DFT results

4H-ZnS, +1.8% shear strain between [0001] and [1-100]; vdW-DF2; electron effective mass 0.14 m₀ [experimental value: unstrained ZnS (hexagonal (C6v)): electron mass 0.28 m_e (single crystal)]
AcSi7P10 (P1); r²SCAN; N(EF) with SOC 0.22 per eV per atom
BiMgKCl6 (No. 149); r²SCAN+D3(BJ)-ATM (remark: doubtful); direction-averaged hole mass mh (harmonic mean) 5.292 m₀
NiCo4 (No. 71), -1.2% biaxial strain in the (100) plane; GGA-PBEsol; magnetic moment per atom 1.41 Bohr magnetons per atom
CoMo5Ti2 (No. 47), +1% uniaxial strain along [100]; HSE; magnetic moment per atom 0.15 Bohr magnetons per atom
MgSbS2Cl (C2/m); a hybrid's calculation of manganese's light (HSE06 ΔSCF on r²SCAN+U's structure, scaled to measurement); luminescence energy of divalent manganese 1.915 eV
CsAcTe2O6 (No. 15); r²SCAN; average atomic basin volume of cesium from Bader analysis 36.4 Å^3; average atomic basin volume of actinium from Bader analysis 21.9 Å^3; average atomic basin volume of tellurium from Bader analysis 20.9 Å^3; average atomic basin volume of oxygen from Bader analysis 18.1 Å^3
SiF4 (No. 217), at 6 GPa; r²SCAN+D3(BJ); unit-cell parameter a 4.894 angstrom; volumetric mass density 2.949 g cm⁻³; mean NN distance 1.555 angstrom [experimental value: SiF4 (phase not stated) at ambient pressure: density 2.133 g/cm³ (90 K)]
PtHf4S6Se4 (No. 156); PET-MAD-S 1.6+D3(BJ) (machine-learned potential); volume 22.6 Å^3/atom
amorphous Si0.73La0.27O0.97N0.6; a learned potential; specific mass 3.902 g cm⁻³; atomic density 73.642 atoms/nm³; coordination number averaged over all cations 4.851
ordered In0.5Al0.5P (No. 115), +3% uniaxial strain along [001]; GGA-PBEsol; volume 23.0 Å^3/atom
In2S3 (No. 141), hydrogen at an interstitial site (H_i); r²SCAN with HSE06 band edges; (+/0) donor level above the valence band 1.85 eV; (+/0) donor level below the conduction band 0.02 eV
AuAs3Te4 (No. 139); r²SCAN+rVV10; average atomic basin volume of gold from Bader analysis 23.3 Å^3; average atomic basin volume of arsenic from Bader analysis 21.9 Å^3; average atomic basin volume of tellurium from Bader analysis 27.2 Å^3
NiIrGe2 (P21/c), (001) surface, no spin; r²SCAN+rVV10 (remark: perhaps lowered by a distortion); surface energy 1.82 J m⁻²
CdGeN2 (No. 122); r²SCAN; G-modulus 74.0 GPa; E 193 GPa; Poisson's coefficient ν 0.30; volumetric mass density 6.78 g cm⁻³; incompressibility K 162 GPa; universal anisotropy index (5G_V/GR + KV/KR − 6) 1.3
S (No. 152); r²SCAN+rVV10; ΔE_hull 42 meV/atom; cohesive energy (E_coh) 3.03 eV atom⁻¹; volumetric mass density 2.15 g cm⁻³ [experimental value: S (octahedral (orthorhombic), Fddd): density 2.07 g/cm³ (273 K); S (orthorhombic, Fddd): cohesive energy 278 kJ/mol (atomisation enthalpy)]
Rb2Ca2BiP (P4mm); r²SCAN+rVV10 shifted to the HSE06 gap; refractive index extrapolated to infinite wavelength 2.48; high-frequency dielectric constant 6.13; refractive index n (λ = 589 nm) 2.95; optical anisotropy Δn in the long-wavelength limit 0.001; optical anisotropy Δn (589 nm) 0.118; direct absorption onset at α = 1 μm⁻¹ 1.80 eV
Bi3LuO6 (No. 148), (21-34) slab, outermost layer O, subsurface O and Bi2O; r²SCAN; surface energy 0.50 J m⁻²
ScZr2In3 (Cmmm), (100) surface, 8.8 Å film; MS0; workfunction 3.85 eV
Co2C (No. 58), -2.4% uniaxial strain along [100]; OFR2; volume 8.8 Å^3/atom [experimental value: unstrained Co2C (Pnnm): volume 9.38 Å³/atom (diffraction)]
TiNaCsO3 (No. 63), oxygen vacancy (VO), site 8e at 0.29 0 0; r²SCAN with HSE06 band edges (remark: further charges may be stable); emission FWHM at 300 K for hole capture in charge state +1 0.71 eV
V3AlO9 (No. 15), substitutional chlorine impurity at the oxygen site (Cl_O), site 8f at 0.17 0.04 0.85; r²SCAN with HSE06 band edges (remark: further charges may be stable); ZPL for capture of a valence-band hole (initial charge state 0) 2.64 eV; structural relaxation energy after a defect of charge 0 captures a hole 0.69 eV; average phonon energy for hole capture in charge state 0 90 meV; free-to-bound emission peak (radiative hole capture, initial q = 0) 1.95 eV; emission FWHM at 300 K for hole capture in charge state 0 0.61 eV
Sb_As at the TiN(001)/In0.5Ga0.5As(001) interface, 1.44×10¹⁴ per cm²; HSE (remark: an idealized interface; the same calculation in r2SCAN failed its lab check on Si and Ge); energy for As-site substitution in the In0.5Ga0.5As interior with respect to the main interfacial site 0.37 eV; energy difference (As site in the 3rd atomic plane of In0.5Ga0.5As minus main interface site) 0.07 eV; impurity energy on the As sublattice in the first atomic plane of In0.5Ga0.5As, referenced to the principal interfacial site 0.00 eV
TlSbF6 (No. 166); r²SCAN; ΔE(VB1–VB2) 1.45 eV